Computed values

Task: estimate the SevenNet-l3i5 (machine-learned potential) result for hafnium(IV) silicate in I4_1/amd (+1% uniaxial strain parallel to [001]).
Answer: mean atomic volume 11.0 Å³ per atom
In the lab, unstrained HfSiO4 (I41/amd) shows a volume of 10.73 Å³/atom (diffraction).